Simulation summary

Formula & Space group & System & Functional & Result & lab value \\
\hline
Li3 S4 Ta1 & Pmn2$_{1}$, #31 & - & r2SCAN & crystallographic density D$_{x}$ 3.14 g/cm³; atomisation energy per atom 4.44 eV/atom & - \\
VMoO3 & R-3 & - & r2SCAN+U & largest local moment 1.64 μ_B; magnetisation μ$_{0M}$ 0.00 T & - \\
ZnBeS2 & P41212 & - & PBE & magnetic moment 0.0 μ_B/atom & - \\
ReCoIr4 & Amm2 & - & r2SCAN & shear elastic modulus 164.6 GPa; Young modulus 427 GPa & - \\
As2 Cd1 Ge1 K1 & P-1, #2 & - & r2SCAN+rVV10 & atomic volume 26 Å³/atom & volume 26.13 Å³/atom (173 K, diffraction) \\
Pb1 Sc2 & I4/mmm, #139 & - & r2SCAN & largest local moment 0.36 μ_B; magnetisation μ$_{0M}$ 0.11 T; spin polarization ratio at the Fermi energy (absolute value) 58 %; energy change from FM to the most stable non-FM ordering 6 meV per magnetic atom & - \\
Sr3Mg5BeN6 & Cmc21 & - & r2SCAN+rVV10 & ΔH$_{f}$ -0.9 eV/atom & - \\
H4 La1 Ni5 & P3m1, #156 & - & r2SCAN & atomic volume 10 Å³/atom & - \\
lead bromide hydroxide (Pb(OH)Br) & R3m, #160 & - & r2SCAN & crystallographic density D$_{x}$ 6.22 g/cm³; ΔE vs. competing phases 51 meV/atom; atomisation energy per atom 3.46 eV/atom & Pb(OH)Br (rhombic (laurionite-type, bromolaurionite), Pnma): density 6.721 g/cm³ (single crystal, 292 K, printed as specific gravity) \\
Ge1 Si4 Sn1 & I-4m2, #119 & - & TASK & conduction-band effective mass 0.25 m_e & - \\
K2PtF6 & P-3m1 & - & r2SCAN, of the electrons alone, at long wavelengths & refractive index 1.535; linear birefringence 0.041 & refractive index 1.528 (powder, at 589 nm, in the basal plane, grain immersion in white light) \\
Cs1 Gd2 Pt7 & R-3m, #166 & - & r2SCAN & crystallographic density D$_{x}$ 12.10 g/cm³; atomisation energy per atom 5.59 eV/atom; DOS at the Fermi level 0.61 per eV per atom & - \\
Mg1 Se2 Zn1 & P3m1, #156 & - & PBEsol & bulk modulus B 55 GPa & - \\
CCOC (Ca$_{2}$CuO$_{2}$Cl$_{2}$) & I4/mmm, #139 & element: Cu & PBEsol+U+V & average Hubbard interaction ⟨U⟩ by the linear-response (LR) method 10.11 eV; metal–ligand Hubbard ⟨V⟩ (LR) 0.84 eV; fraction of d character at the top of the valence band in PBEsol+U+V 8 % & - \\
CsLaO2 & P63/mmc & - & the Bethe-Salpeter equation (on r2SCAN's bands) & BSE binding energy of the lowest singlet exciton 0.427 eV; splitting between the lowest singlet and the lowest bright exciton 7 meV; energy of the lowest singlet exciton relative to the lowest triplet 35.3 meV & - \\
AcNi2 & P6/mmm & - & r2SCAN & magnetic moment 0.0 μ_B/atom & - \\
Be1 Cl4 Mn1 & Cmcm, #63 & - & r2SCAN+U+rVV10 & ΔH$_{f}$ -1.6 eV/atom & - \\
C1 Mo1 Si1 Ti1 & P6$_{3}$mc, #186 & - & MACE-MPA-0 (machine-learned potential) & Hill-averaged shear modulus G$_{H}$ 95.61 GPa; Hill-averaged Young's modulus 240.6 GPa; C$_{11}$ 331.4 GPa; C$_{12}$ 116.0 GPa; C$_{13}$ 114.5 GPa; C$_{33}$ 193.1 GPa & - \\
Hf2Sb2TeSe & P21/m & at 3 GPa & PBEsol & atomic volume 24 Å³/atom & - \\
H2 Mn7 Ti6 & C2/m, #12 & double counting: fixed, kelvin: 600 & PBEsol+DMFT at 600 K with a fixed double counting & relative DMFT spectral weight of the magnetic ions at the poorer gap edge (taken as 0 for no gap or a gap set by a wide band) 0.0 % & - \\
Br2 Cl1 Cu1 Li2 & P-3m1, #164 & - & r2SCAN+rVV10 & ΔH$_{f}$ -1.3 eV/atom & - \\
Pr1 Pt2 Si2 & P4/nmm, #129 & - & PBE & shear elastic modulus 52.3 GPa; Young modulus 140 GPa & - \\
Cu1 Ge2 La1 Mn1 & I-4m2, #119 & double counting: fixed, kelvin: 600 & PBEsol+DMFT at 600 K with a fixed double counting, paramagnetic & DMFT gap in the paramagnetic phase 0.0 eV; maximum single-axis long-lived local moment of the paramagnetic phase from DMFT 3.3 μ_B; maximum instantaneous local moment along a single axis (DMFT) 3.52 μ_B & - \\
BiSBr & Pnma & - & HSE06 & theoretical direct band gap 2.37 eV & BiSBr (Pnma): smallest direct gap 2.25 eV (nanostructure, optical absorption) \\
GeO2 & P-31m & - & HSE06 & atomic volume 9 Å³/atom & GeO2 (P42/mnm): volume 9.26 Å³/atom (diffraction) \\
S4 Si1 Zn2 & I-42m, #121 & - & the RPA on formation and cohesion (on PBEsol's orbitals) & ACFDT-RPA formation energy -0.90 eV/atom; E$_{coh}$ (RPA) 3.36 eV/atom & - \\
SnGeF8 & Cmmm & - & r2SCAN+rVV10 & theoretical band gap E$_{g}$ 4.4 eV & - \\
Hg2AsCl & P2/m & - & r2SCAN+D4 & electron density-of-states effective mass 0.13 m_e; minimum CB to CB+1 separation ΔE$_{min}$ around the CBM 1.31 eV; smallest principal value of the conduction-band effective mass tensor 0.05 m_e; maximum directional electron effective mass 0.27 m_e; splitting between the lowest and next conduction bands at the conduction band minimum 1.44 eV; hole density-of-states effective mass 0.80 m_e & - \\
N2 Sn1 Sr1 & Pbca, #61 & - & r2SCAN & crystallographic density D$_{x}$ 5.68 g/cm³; ΔE vs. competing phases 17 meV/atom; atomisation energy per atom 4.13 eV/atom & - \\
Pb1 Sb1 Te2 & R-3m, #166 & - & r2SCAN & crystallographic density D$_{x}$ 7.41 g/cm³; ΔE vs. competing phases 168 meV/atom; atomisation energy per atom 2.61 eV/atom; DOS at the Fermi level 0.60 per eV per atom & - \\
Zn2STe & R3m & -1.5% uniaxial strain along [0001] & PBEsol & bulk modulus B 63 GPa & - \\
L10 FeNi & P4/mmm & - & r2SCAN & crystallographic density D$_{x}$ 8.52 g/cm³; ΔE vs. competing phases -8 meV/atom; atomisation energy per atom 4.76 eV/atom; DOS at the Fermi level 0.61 per eV per atom & FeNi (tetrataenite, P4/mmm): density 8.28 g/cm³ \\